| formula | symmetry | system | functional | result | expt. |
|---|---|---|---|---|---|
| Ca3 Ga2 Pd6 | Im3̄m | - | r2SCAN meta-GGA | energy above hull 18 meV/atom; cohesive energy 4.09 eV/atom; states at Fermi level 0.39 per eV per atom; unenhanced Sommerfeld coefficient 10.1 mJ/(mol K²); density 6.94 g/cm³ | - |
| alpha-bismuth trioxide (Bi2O3) | - | - | r²SCAN+rVV10, quasi-harmonic to first order, at constant pressure, with the electrons' part, if any | heat capacity at constant pressure at 300 K by r2SCAN 108.0 J/(mol K) | heat capacity = 114 J/(mol K) (298.15 K, evaluated compilation) |
| As1 Co1 Hf2 | P2₁/m | - | a learned potential, harmonic, at constant volume, without any electrons' part, on a structure that the potential relaxed and DFT didn't | harmonic heat capacity at 298 K by a learned potential 94.8 J/(mol K) | - |
| CuAu-type NiPt | - | double counting: fixed, bands: r2scan, kelvin: 600 | r²SCAN+DMFT at 600 K with a fixed double counting | magnetic ions' share of the states at the poorer edge of the gap by DMFT, taken as 0 if there is no gap or a wide band sets it 0.00 %; electronic heat capacity coefficient by DMFT 9.0 mJ/(mol K²) | Pt0.5Ni0.5 (alloy, disordered fcc, Fm-3m): Sommerfeld coefficient = 12.81 mJ/(mol K²) (polycrystal, disordered, low-temperature specific heat) |
| Cd1 Pt2 Rb2 | R3̄m | - | r²SCAN+rVV10 | energy above hull 74 meV/atom; cohesive energy 3.20 eV/atom; states at Fermi level 0.53 per eV per atom; unenhanced Sommerfeld coefficient 6.25 mJ/(mol K²); density 5.67 g/cm³; formation energy with spin-orbit coupling -0.129 eV/atom | - |
| A15 Nb3Si | Pm-3n | - | PBEsol+DMFT | electronic heat capacity coefficient γ 13.532 mJ/(mol K²) | Sommerfeld coefficient = 24 mJ/(mol K²) (A15) |
| C3 Nb1 Ti2 | Pnma | - | r2SCAN meta-GGA | energy above hull 0.0 meV/atom; cohesive energy 7.34 eV/atom; states at Fermi level 0.25 per eV per atom; unenhanced Sommerfeld coefficient 3.54 mJ/(mol K²); density 5.90 g/cm³ | - |
| As1 K1 Li2 | Pmmn | - | r2SCAN meta-GGA | isochoric heat capacity (50 K) 28.0 J/(mol K); isochoric heat capacity (100 K) 52.8 J/(mol K); isochoric heat capacity (200 K) 78.8 J/(mol K); isochoric heat capacity (298 K) 88.8 J/(mol K); isochoric heat capacity (600 K) 96.8 J/(mol K); isochoric heat capacity (1000 K) 98.8 J/(mol K) | - |
| Au1 Mo1 Ti2 | P4/mmm | - | r2SCAN meta-GGA | energy above hull 0.0 meV/atom; cohesive energy 4.98 eV/atom; states at Fermi level 0.79 per eV per atom; unenhanced Sommerfeld coefficient 7.44 mJ/(mol K²); density 9.94 g/cm³; formation energy with spin-orbit coupling -0.393 eV/atom | - |
| La2 Rh2 Y1 | P4/mbm | - | r2SCAN meta-GGA | energy above hull 77 meV/atom; cohesive energy 5.22 eV/atom; states at Fermi level 0.88 per eV per atom; unenhanced Sommerfeld coefficient 10.35 mJ/(mol K²); density 7.56 g/cm³ | - |
| Mn5 O8 | C2/m | - | r²SCAN+U, quasi-harmonic to first order, at constant pressure, with the electrons' part, if any | heat capacity at constant pressure at 300 K by r2SCAN+U 239 J/(mol K) | - |
| N8 Sc3 Ti5 | R3̄m | - | PBEsol+DMFT | electronic heat capacity coefficient γ 11.33 mJ/(mol K²) | - |
| Ag6 Ga1 Sb1 | P4/mmm | - | r2SCAN meta-GGA | energy above hull 98 meV/atom; cohesive energy 2.79 eV/atom; states at Fermi level 0.29 per eV per atom; unenhanced Sommerfeld coefficient 5.44 mJ/(mol K²); density 9.59 g/cm³; formation energy with spin-orbit coupling 0.041 eV/atom | - |
| Ir2 Mn1 Y2 | Immm | - | r2SCAN meta-GGA | energy above hull 0.0 meV/atom; cohesive energy 5.93 eV/atom; states at Fermi level 0.64 per eV per atom; unenhanced Sommerfeld coefficient 7.55 mJ/(mol K²); density 10.1 g/cm³; formation energy with spin-orbit coupling -0.783 eV/atom | - |
| Mn(SeO3)2 | P21/c | - | r²SCAN+U | isochoric heat capacity (50 K) 25.2 J/(mol K); isochoric heat capacity (100 K) 64.8 J/(mol K); isochoric heat capacity (200 K) 125.1 J/(mol K); isochoric heat capacity (298 K) 162.0 J/(mol K); isochoric heat capacity (600 K) 204.3 J/(mol K); isochoric heat capacity (1000 K) 216.9 J/(mol K) | - |
| Ca1 La1 Ni1 O4 | I4mm | - | r²SCAN+U | energy above hull 38 meV/atom; states at Fermi level 0.12 per eV per atom; unenhanced Sommerfeld coefficient 2.03 mJ/(mol K²); density 5.78 g/cm³ | - |
| Al1 Au4 Ca1 In2 | R3̄m | - | r2SCAN meta-GGA | energy above hull 108 meV/atom; cohesive energy 3.46 eV/atom; states at Fermi level 0.30 per eV per atom; unenhanced Sommerfeld coefficient 5.60 mJ/(mol K²); density 10.82 g/cm³; formation energy with spin-orbit coupling -0.443 eV/atom | - |
| Cu5 Sc1 Zn2 | P4/mmm | - | r2SCAN meta-GGA | energy above hull 105 meV/atom; cohesive energy 3.41 eV/atom; states at Fermi level 0.42 per eV per atom; unenhanced Sommerfeld coefficient 8.00 mJ/(mol K²); density 7.72 g/cm³ | - |
| O7 Sb1 Sc1 Y2 | Imma | - | r2SCAN meta-GGA | vibrational entropy (50 K) 12 J/(mol K); vibrational entropy (100 K) 50 J/(mol K); vibrational entropy (200 K) 136 J/(mol K); vibrational entropy (298 K) 212 J/(mol K); vibrational entropy (600 K) 377 J/(mol K); vibrational entropy (1000 K) 510 J/(mol K) | - |
| Ag2 Hg1 Se2 Sn1 Te2 | C2 | - | r²SCAN+rVV10 | vibrational entropy (50 K) 99.2 J/(mol K); vibrational entropy (100 K) 192.8 J/(mol K); vibrational entropy (200 K) 314.4 J/(mol K); vibrational entropy (298 K) 391.2 J/(mol K); vibrational entropy (600 K) 528.0 J/(mol K); vibrational entropy (1000 K) 629.6 J/(mol K) | - |
| Pt1 Si3 U2 | Pmm2 | - | r2SCAN meta-GGA | energy above hull 21 meV/atom; cohesive energy 5.81 eV/atom; states at Fermi level 0.62 per eV per atom; unenhanced Sommerfeld coefficient 8.76 mJ/(mol K²); density 10.65 g/cm³; formation energy with spin-orbit coupling -0.717 eV/atom | - |
| Cr1 N4 V2 W1 | P6̄m2 | -3% uniaxial strain along [0001] | PBEsol+DMFT | electronic heat capacity coefficient γ 14.968 mJ/(mol K²) | - |
| N2 V3(0001) surface | R3̄c | 7.1 Å film | PBEsol+DMFT | electronic heat capacity coefficient γ 17.760 mJ/(mol K²) | - |
| In1 La5 | Cmmm | - | r2SCAN meta-GGA | energy above hull 39 meV/atom; cohesive energy 3.90 eV/atom; states at Fermi level 1.11 per eV per atom; unenhanced Sommerfeld coefficient 15.72 mJ/(mol K²); density 6.56 g/cm³ | - |
| In1 La2 Y2 | R3̄m | - | r2SCAN meta-GGA | energy above hull 84 meV/atom; cohesive energy 3.92 eV/atom; states at Fermi level 0.90 per eV per atom; unenhanced Sommerfeld coefficient 10.60 mJ/(mol K²); density 5.67 g/cm³ | - |
| Hf1 Ir1 Ru1 Zn1 | Pmmm | - | r2SCAN meta-GGA | energy above hull 47 meV/atom; cohesive energy 5.91 eV/atom; states at Fermi level 0.56 per eV per atom; unenhanced Sommerfeld coefficient 5.24 mJ/(mol K²); density 14.7 g/cm³; formation energy with spin-orbit coupling -0.597 eV/atom | - |
| Co3 Ge2 Si1 | P1 | - | r2SCAN meta-GGA | energy above hull 79 meV/atom; cohesive energy 4.58 eV/atom; states at Fermi level 0.20 per eV per atom; unenhanced Sommerfeld coefficient 2.82 mJ/(mol K²); density 8.42 g/cm³ | - |
| Cu1 Ni5 Zn6 | Cmmm | - | r2SCAN meta-GGA | energy above hull 16 meV/atom; cohesive energy 3.21 eV/atom; states at Fermi level 0.47 per eV per atom; unenhanced Sommerfeld coefficient 13.3 mJ/(mol K²); density 8.86 g/cm³ | - |
| Ba1 Ca1 Mo4 O8 | Amm2 | - | PBEsol+DMFT | electronic heat capacity coefficient γ 17.57 mJ/(mol K²) | - |
| Ge1 La1 Pt3 | P4mm | - | r2SCAN meta-GGA | energy above hull 0.0 meV/atom; cohesive energy 5.99 eV/atom; states at Fermi level 0.62 per eV per atom; unenhanced Sommerfeld coefficient 7.25 mJ/(mol K²); density 13.67 g/cm³; formation energy with spin-orbit coupling -0.981 eV/atom | - |
| MnV2S6 | C2/m | - | PBEsol+DMFT | electronic heat capacity coefficient γ 28.881 mJ/(mol K²) | - |
| Al1 Co2 Ni1 | P4/mmm | - | PBEsol+DMFT | electronic heat capacity coefficient γ 54.84 mJ/(mol K²) | - |